First-principles data

* orthorhombic sodium metatantalate (#62): r²SCAN shear elastic modulus 103 GPa, Young's modulus 247 GPa, Poisson coefficient 0.19, ρ_calc 7.15 g/cm3, B 134 GPa, universal elastic anisotropy (AU) 0.17; vs lab value: density 7.119 g/cm³ (perovskite type, X-ray cell volume)
* B2Mn3Zr (#191): r²SCAN absorptive part ε2 of the interband dielectric function averaged from 800 to 2500 nm 32
* ordered ZrSe1.5S1.5 (#6), at 300 K: r2SCAN+rVV10 median heat-carrier speed in the least thermally conductive direction 1.3 km/s, median phonon lifetime (heat-carrying modes, minimum-κ direction) 79 ps
* non-crystalline N57.14Si42.86, Zr_Si, mean over sites: HSE06 (remark: this method missed its lab check in oxides; a learned potential made the glass; often inside a band) vertical level position in the gap measured from EV, charge change 0 to -1 4.20 eV, E_CBM − ε_vert(0→-1) 0.02 eV
* In3O2Ti9 (#5): r²SCAN volume 15.7 Å3/atom
* GeMg2P4Sn (#82), Al_Mg, site 2a at 0 0 0: r2SCAN with HSE06 band edges (remark: further charges may be stable) N_unpaired (q = +1) 0.00, N_unpaired (q = 0) 1
* CsCdAsS3 (P21/c): r2SCAN+rVV10 NN As–S separation 2.23 Å, NN Cd–S separation 2.52 Å, NN Cs–S separation 3.51 Å
* MgRuSn2 (Cmcm): r²SCAN magnetization M 0.00 μ_B/atom
* A-type yttrium sesquioxide, +1.6% biaxial strain in the (0001) plane: PBEsol total (electronic + ionic) dielectric constant 20.8; vs lab value: unstrained Y2O3 (Ia-3): static permittivity 15 (approximate value)
* non-crystalline Ti55Zr14Y12N19 (at.%): r²SCAN (remark: a learned potential made the glass; some cells are partly ordered) 300 K resistivity by the Kubo-Greenwood (KG) method 237 uOhm cm
* RbTlMoS4 (Cmcm): r2SCAN+rVV10 volume 30.7 Å3/atom
* Lu2GeO5 (C2/c), at 300 K: r²SCAN κph ∥ a 2.7 W/(m K), κL,b 2.6 W/(m K), c-axis lattice thermal conductivity 2.3 W/(m K)
* BaGaSbF (P4/nmm): r2SCAN+rVV10 reflectance at a wavelength of 450 nm 31 %, reflectance at a wavelength of 550 nm 44 %, reflectance at a wavelength of 633 nm 36 %, reflectance at a wavelength of 650 nm 34 %
* La2Ni3P4Ru (#115): r²SCAN ρ × λ (worst axis) 43.4 ×10⁻¹⁶ Ω m², spin polarization of the current 13 %
* amorphous Si39Te61: r2SCAN+rVV10 (remark: a learned potential made the glass; this method failed its lab check; its conductivities tend to be low) Allen–Feldman (AF) thermal conductivity at room temperature 0.132 W/(m K), α(300 K) 0.120 mm²/s
* sodium chromate(VI) (#148): PET-OMat-S (machine-learned potential) volume 16.4 Å3/atom; vs lab value: Na2CrO4 (Cmcm): volume 13.84 Å³/atom (diffraction)
* germanium disulphide (#43), +3% shear strain between [001] and [010]: PBEsol frequency of the lowest Γ-point optical mode (negative values denote imaginary frequencies) 28.70 cm-1, mean electronic dielectric constant ε∞ 4.751, long-wavelength refractive index n∞ averaged over polarisation directions 2.180; vs lab value: unstrained GeS2 (orthorhombic, Fdd2): refractive index 2.3 (single crystal, greatest principal value, yellow light)
* NbZr (#74): r²SCAN volume 20.2 Å3/atom
* Be2CaP2 (#164): r²SCAN ρ_calc 2.49 g/cm3, decomposition energy (negative if stable) -121 meV/atom, cohesive energy Ec 4.16 eV per atom
* Ge4LaPt4Y (#99): r²SCAN La-5d N(EF) per eV per La atom 0.69, La-4f N(EF) per eV per La atom 0.10, Y-4d N(EF) per eV per Y atom 0.71, Pt-5d N(EF) per eV per Pt atom 0.36, Ge-4s N(EF) per eV per Ge atom 0.075, Ge-4p N(EF) per eV per Ge atom 0.36
* Br6CaInNa (#163): r2SCAN+rVV10 average QTAIM charge of Na 0.88 e, average QTAIM charge of Ca 1.56 e, average QTAIM charge of In 1.55 e, average QTAIM charge of Br -0.67 e
* H4LuNi (#63): r²SCAN L* value 59, CIE a* 0.00, CIE 1976 b* coordinate -3, metric chroma C*ab 3
* In2Sn4Sr3 (#12): r²SCAN unscreened free-carrier plasma energy ħω_p 2.83 eV, minimum unscreened plasma energy over polarizations 1.98 eV, lowest plasmon energy ħω_pl 11.36 eV, solar absorptance of an opaque sample 54 %, visible light transmission (VLT) through a 10 nm film 25 %, energy width ΔE of the hyperbolic window 0.00 eV
* P2PdS8Tl4 (#2): r2SCAN+rVV10 convex hull distance ΔE_hull 0.0 meV/atom, cohesive energy Ec 3.53 eV per atom, ρ_calc 5.56 g/cm3, formation enthalpy with spin-orbit coupling -0.453 eV per atom